Computed values

Crystal & Symmetry & Case & measured & Functional & Volume [Å3/atom] \\
\hline
Bi2ZnB2O7 & Pba2 & - & volume = 12.13 Å³/atom (293 K, diffraction) & r2SCAN+D3 & 12.0 \\
1T-Nb2CS2 & P-3m1 & at 0.5 GPa & Nb2CS2 (P-3m1) at ambient pressure: volume = 15.82 Å³/atom (diffraction) & LDA & 15.1 \\